Calculated properties

HSE06, corrected for spin-orbit coupling gives OsTe2 (space group Pa-3) a formation energy of -0.23 eV per atom.

r2SCAN+U gives Na2CoGaO4 (space group R-3m, #166) an energy above the convex hull of 14 meV atom⁻¹ and a ρ of 5.09 g/cm3.

r²SCAN predicts that SrScPd2Al (space group I-4m2, #119) has an average QTAIM atomic volume of Sr of 19.5 Å³, an average QTAIM atomic volume of Sc of 12.2 Å³, an average QTAIM atomic volume of Pd of 31.6 Å³ and an average QTAIM atomic volume of Al of 13.9 Å³.

r²SCAN predicts that Sc3Zr2Co2 (space group C2/m, #12) has a stiffness matrix element C44 of 33.2 GPa, a stiffness matrix element C55 of 32.9 GPa, a stiffness matrix element C66 of 48.1 GPa, a stiffness matrix element C15 of -0.3 GPa, a stiffness matrix element C25 of 1.4 GPa and a stiffness matrix element C35 of -3.3 GPa.

r²SCAN gives Ba2Y3Si2O8F5 (space group Pba2, #32) an O 2p orbital occupancy per atom of 5.1, an occupied O 2p band center relative to the valence band maximum of -1.95 eV, a F 2p orbital occupancy per atom of 5.6 and an occupied F 2p band center relative to the valence band maximum of -3.31 eV.

r²SCAN predicts that Tl2PdF6 (space group P-3m1, #164) has a theoretical Eg^dir of 2.11 eV and a theoretical energy gap including spin-orbit interaction of 2.04 eV.

r²SCAN gives hcp Cd (space group P63/mmc, #194) an ε′(633 nm) of -27 and an imaginary dielectric function ε2(633 nm) of 32.

r²SCAN gives CsSnI3 (space group I4/mcm, #140) (remark: without LO-TO splitting) an ω_max(Γ) of 114 1/cm.

r²SCAN gives Hf4TaRu5 (space group P4/mmm, #123) a wavelength of the reflectance dip of 390 nm and a reflectance at the local minimum of the reflection spectrum of 48 %.

r²SCAN predicts that Na2(SH)I (space group P21/m, #11) has an energy above the convex hull of 0.0 meV atom⁻¹, a cohesive energy (E_coh) of 2.83 eV per atom, a ρ of 2.91 g/cm3 and a formation energy with SOC of -1.079 eV per atom.

r²SCAN predicts that La6BiO12 (space group R-3) (remark: In frozen waves, with the same functional and other k-points, the mode nearest to the one at 80 cm⁻¹ lies at 90, so that frequency is doubtful) has a pressure coefficient of the highest-frequency mode of 7.2 cm-1/GPa, a Grüneisen parameter γi of the highest-wavenumber mode of 1.63, a lowest Grüneisen parameter among modes from 50 cm-1 upward of 0.6 and a B of 128 GPa.

r²SCAN gives Ba3TiSn2O9 (space group P-3m1) (at 300 K) a 100 × F_cubic/F_harmonic at classical thermal displacements of 15, a four-phonon scattering as a percentage of all scattering of heat-carrying phonons of 6 and a tunnelling contribution as a percentage of thermal conductivity of 9.

r2SCAN+rVV10 gives amorphous Si0.33B0.67 (mass density 2.171 g cm⁻³) (remark: a learned potential made the glass) a tensile modulus of 161.005 GPa, a mean number of nearest neighbours of 5.133, a mean bond distance of 1.952 angstrom, a formation energy per atom of 0.308 eV per atom and a pressure (p) of -4.666 GPa.

r²SCAN gives K2Mn2US6 (space group C2/m) a saturation magnetization of 0.43 T and a spin polarisation at the Fermi level of 100 %.

r²SCAN gives MgWPd6 (space group P4/mmm, #123) an imaginary part of the dielectric constant due to interband transitions at 3 eV of 22 and an imaginary part of the dielectric constant due to interband transitions at 5 eV of 6.4.

r2SCAN+U predicts that Ca2Fe2O5 (space group Pnma) (at 300 K) has a cutoff frequency for 50% of the phonon heat transport of 59 1/cm and a cutoff frequency for 90% of the phonon heat transport of 246 1/cm.

r2SCAN+rVV10 gives ordered ZrTe0.5Se1.5 (space group Cc, #9) a CBM effective mass of 0.46 m₀.

r²SCAN predicts that La2RuPt3Ga4 (space group P-4m2) has a partial DOS of La 5d states at EF per eV and La atom of 0.66, a partial DOS of La 4f states at EF per eV and La atom of 0.086, a partial DOS of Ru 4d states at EF per eV and Ru atom of 0.44, a partial DOS of Pt 5d states at EF per eV and Pt atom of 0.20, a partial DOS of Ga 4s states at EF per eV and Ga atom of 0.043 and a partial DOS of Ga 4p states at EF per eV and Ga atom of 0.43.

r2SCAN+rVV10 gives C12H8FN2O2V (space group P-1, #2) an average QTAIM atomic volume of N of 12.4 Å³, an average QTAIM atomic volume of H of 6.1 Å³, an average QTAIM atomic volume of V of 6.8 Å³, an average QTAIM atomic volume of C of 9.8 Å³, an average QTAIM atomic volume of O of 17.4 Å³ and an average QTAIM atomic volume of F of 15.9 Å³.

r²SCAN gives Ca2Mn7P4 (space group Pmn21, #31) a worst-axis ρ0λ of 66.8 ×10⁻¹⁶ Ω m².

r²SCAN predicts that Y2O2(SO4) (space group C2/c, #15) (300 K) has an ω at 50% κph accumulation (100 nm grains) of 104 1/cm and an ω at 90% κph accumulation (100 nm grains) of 424 1/cm.

r²SCAN gives Ca2CuAl (space group Amm2) an imaginary part of the dielectric constant due to interband transitions at 3 eV of 4.2 and an imaginary part of the dielectric constant due to interband transitions at 5 eV of 3.3.

GGA-PBEsol gives AgCd2GaS4 (space group I-42m) a volume of 22.8 A^3/atom. In experiments on AgCd2GaS4 (Pmn21), the volume is 23.30 Å³/atom (293 K, diffraction).

r2SCAN+rVV10 with HSE06 band edges gives an orthorhombic YF3 (101)/orthorhombic Ag2BaSnSe4 (001) junction a valence band step from Ag2BaSnSe4 to YF3 of -6.62 eV and a conduction band step from Ag2BaSnSe4 to YF3 of 2.83 eV.